Na$_{4}$MgSi$_{2}$Se$_{6}$ [No. 5] (uniaxial strain ∥ [100]: -1%) was studied in r2SCAN meta-GGA, where its calculated band gap equals 3.3 eV. In the lab, unstrained Na4MgSi2Se6 (C2) shows a band gap of 2.85 eV (UV-vis-NIR diffuse reflectance).
Within HSE06 hybrid DFT, GaB$_{4}$As$_{5}$ [No. 119] is found to have a calculated band gap of 1.1 eV.
Within r²SCAN+rVV10, Sn4OS3 [Pmn21] is found to have a calculated band gap of 0.8 eV.
Within r2SCAN meta-GGA, ordered LiAgAuIn$_{0.5}$Al$_{0.5}$ [No. 115] is found to have a calculated band gap of 0.0 eV.